DFT results

Formula  Space group  Case  experimental value  Theory  Remark  Result
monoclinic ZnIBr<sub>2</sub>Cl  C2/c  -  -  r2SCAN, of the electrons alone, at long wavelengths  -  optical birefringence 0.681; refr. index 1.982
tetragonal Al<sub>2</sub>Ga  I4/mmm  -  -  r2SCAN, from the optical spectrum  -  ω<sub>p</sub>,intra 11.82 eV
trigonal Al<sub>3</sub>P<sub>2</sub>As  P3m1  +1% uniaxial strain along [0001]  -  PBEsol  -  static ε<sub>r</sub> 10.9
tetragonal PtIrMn<sub>2</sub>  P4/mmm  -  -  PBE  -  magnetization M 0.00 Bohr magnetons per atom
trigonal Th<sub>2</sub>YO  P-3m1  no spin  -  r2SCAN  -  E<sub>form</sub> -1.47 eV atom⁻¹
orthorhombic TaAgO<sub>3</sub>  Pnma  -  TaAgO3 (perovskite type): density = 9.244 g/cm³ (X-ray cell volume)  r2SCAN  -  D<sub>calc</sub> 9.24 g cm⁻³; signed distance to the hull of all other phases (positive above) -1 meV/atom; cohesion energy 6.10 eV atom⁻¹
MnCl4  P2/c  -  -  PBEsol+DMFT at 600 K  -  share of the density of states projected onto magnetic ions at the poorer gap edge in dynamical mean-field theory (0 if there is no gap or a wide band sets it) 26 %; mean persistent Mn moment (DMFT) 3.1 Bohr magnetons
hexagonal Ni<sub>6</sub>TaZr  P-6m2  -  -  r2SCAN  -  magnetization M 0.00 Bohr magnetons per atom
RuH3  Pm-3m  -  -  r2SCAN  -  E<sub>form</sub> 0.30 eV atom⁻¹
hexagonal CsCl  P6<sub>3</sub>/mmc  -  CsCl (Pm-3m): volume = 34.84 Å³/atom (diffraction)  PET-OMAD-S (machine-learned potential)  -  cell volume per atom 50.4 Å³/atom
cubic SnAgSc  F-43m  -  -  SCAN  doubtful: it includes the strain energy of another functional's geometry  E<sub>form</sub> -0.59 eV atom⁻¹
CoSnF6  R-3  -  -  derived from r2SCAN+U and from harmonic phonons (PBEsol)  -  harmonic volumetric lattice heat capacity C<sub>V</sub>/V at 298 K (PBEsol) 2.62 MJ/(m³·K)
P-doped ZnTe (10^17.62 cm⁻³) grown at 1000 °C with an anion share of 0.31  -  -  -  HSE (33% exact exchange) defect energies with mass action  in holes, at the solubility limit  log₁₀ of the upper limit on doping in cm⁻³ 19.53
Co2ZrSi2  I4/mmm  at 10 GPa  -  PET-OMAD-S (machine-learned potential)  -  elastic modulus C<sub>44</sub> 131.7 GPa; Poisson's ratio ν<sub>H</sub> in the Hill approximation 0.274; polycrystalline longitudinal sound velocity 7.447 km s⁻¹; polycrystalline shear wave velocity 4.158 km s⁻¹; Debye temperature from elastic wave velocities 593.6 K
triclinic Ni<sub>2</sub>BaGe<sub>2</sub>O<sub>8</sub>  P-1  element: Li  -  r2SCAN+U  -  mean binding energy of lithium atoms occupying interstitial voids 3.94 eV atom⁻¹; V<sub>avg</sub> for Li intercalation 3.94 V; volumetric strain ΔV/V<sub>0</sub> due to filling with Li -0.3 %; number of Li atoms inserted per formula unit 2; energy above competing phases after full Li insertion 21 meV/atom
orthorhombic RuP<sub>4</sub>H<sub>4</sub>  I222  -  -  r2SCAN  -  E<sub>form</sub> -0.25 eV atom⁻¹
CdHgZnTe3  P3m1  on the lattice of MgHgZnTe3  -  MS2  -  calculated minimum direct energy gap 0.447 eV
trigonal Zn<sub>3</sub>Hg<sub>3</sub>Se<sub>5</sub>Te  P3m1  bismuth-for-selenium substitution (Bi<sub>Se</sub>) (site 5 of 5), 6.67% Bi  -  r2SCAN  -  calculated electronic gap between occupied and empty levels 0.000 eV
rhombohedral Cd<sub>3</sub>Sb<sub>4</sub>O<sub>12</sub>F<sub>2</sub>  R-3m  -  -  r2SCAN  -  cell volume per atom 12.9 Å³/atom
tetragonal InNi<sub>2</sub>OF<sub>5</sub>  I4<sub>1</sub>md  -  -  r2SCAN+U  -  maximum on-site magnetic moment 1.76 Bohr magnetons; spontaneous magnetization 0.00 T; E(lowest non-FM order) − E(FM) -13 meV per magnetic atom
tetragonal WCu<sub>5</sub>PS<sub>8</sub>  P-4m2  -  -  the Wannier-Mott model (on r2SCAN's masses and permittivity)  -  exciton radius in the hydrogenic Wannier-Mott model 5.8 Å; exciton binding energy E<sub>b</sub> (Wannier–Mott model) 0.168 eV
CsAgCl2  P4/mbm  -  CsAgCl2 (Cmcm): volume = 29.84 Å³/atom (diffraction)  PBEsol  -  cell volume per atom 32.6 Å³/atom
tetragonal CuYP<sub>2</sub>  P4/nmm  -  -  PBE  -  magnetization M 0.00 Bohr magnetons per atom
tetragonal HgO  I4/m  -  HgO (Pnma): cohesive energy = 401.32 kJ/mol, or 2.0797 eV per atom (enthalpy of atomisation at 298 K); HgO (montroydite, Pnma): density = 11.1 g/cm³  r2SCAN+rVV10  -  D<sub>calc</sub> 9.93 g cm⁻³; signed distance to the hull of all other phases (positive above) 98 meV/atom; cohesion energy 2.15 eV atom⁻¹